Computed values

Task: estimate the DFT (r2SCAN) result for LaCo2B2 in No. 139.
Answer: ρ(300 K) 23 micro-ohm cm
When it is measured, the resistivity is 70 μΩ cm (polycrystal, 300 K, DC four-probe).

Task: estimate the DFT (r2SCAN) result for Zr2NS in No. 194.
Answer: ρ(300 K) 28 micro-ohm cm

Q: What does DFT (r2SCAN) give for MgPt5P in No. 123?
A: The ρ(300 K) is 15 micro-ohm cm.

Q: What does DFT (r2SCAN) give for L10 PdZn in P4/mmm?
A: The ρ(300 K) is 4 micro-ohm cm.

Q: What does DFT-PBEsol give for HfMoGa in No. 107?
A: The ρ(300 K) is 60 micro-ohm cm.

Task: estimate the DFT-PBEsol result for Ni5Pd4 in No. 139.
Answer: ρ(300 K) 2 micro-ohm cm

Task: estimate the DFT (r2SCAN) result for NiRhP in P4/nmm.
Answer: ρ(300 K) 19 micro-ohm cm

Task: estimate the DFT-PBEsol result for Co4Al3Si in No. 123.
Answer: ρ(300 K) 7 micro-ohm cm

Q: What does DFT (r2SCAN) give for Ni2CuAl in No. 123?
A: The ρ(300 K) is 9 micro-ohm cm.

Q: What does DFT (r2SCAN) give for Hf2GaN in No. 160?
A: The ρ(300 K) is 24 micro-ohm cm.

Task: estimate the DFT (r2SCAN) result for Ca2AgSi3 in No. 69.
Answer: ρ(300 K) 46 micro-ohm cm

Task: estimate the DFT (r2SCAN) result for TaWN2 in No. 157 (remark: doubtful).
Answer: ρ(300 K) 111 micro-ohm cm